wurtzite InSb, uniaxially strained by -1.2% along [0001] / LDA / average volume per atom 32.9 Å^3/atom; vs observed: unstrained InSb (F-43m): volume = 33.85 Å³/atom (diffraction)
Ag$_{2}$InSn$_{2}$ in P-1, no. 2 / r2SCAN / average volume per atom 23.6 Å^3/atom
LiBa$_{4}$Bi$_{3}$O$_{12}$ in Im-3m, no. 229, uniaxially strained by +2% along [111] / r2SCAN / average volume per atom 15.5 Å^3/atom
CaMg$_{5}$P$_{4}$ in P-3m1, no. 164 / PET-MAD-S 1.6 (machine-learned potential) / average volume per atom 20.5 Å^3/atom
BaMg$_{4}$Te$_{5}$ in P2$_{1}$3, no. 198 / r2SCAN+rVV10 / average volume per atom 34.8 Å^3/atom
Ba$_{7}$TiTa$_{16}$O$_{48}$ in P-31m, no. 162 / r2SCANh / average volume per atom 15.2 Å^3/atom
GaAs in P4$_{2}$/mnm, no. 136, +2.4% biaxial strain parallel to (001) / Tersoff (force field) / average volume per atom 24.5 Å^3/atom; vs observed: unstrained GaAs (F-43m): volume = 22.59 Å³/atom (diffraction)
V$_{3}$Ru$_{4}$Si in R-3m, no. 166 / r2SCAN / average volume per atom 13.1 Å^3/atom
Ca$_{2}$La$_{2}$Ru in P4/mmm, no. 123 / r2SCAN+SOC / average volume per atom 35.7 Å^3/atom
CeIrPt in Imma, no. 74 / SevenNet-l3i5 (machine-learned potential) / average volume per atom 18.8 Å^3/atom
Bi$_{3}$InO$_{6}$ in Cmc2$_{1}$, no. 36 / r2SCANh / average volume per atom 15.9 Å^3/atom
NbBr$_{5}$ in P-1, no. 2 / LAK / average volume per atom 32.3 Å^3/atom; vs observed: volume = 30.28 Å³/atom (215 K, diffraction)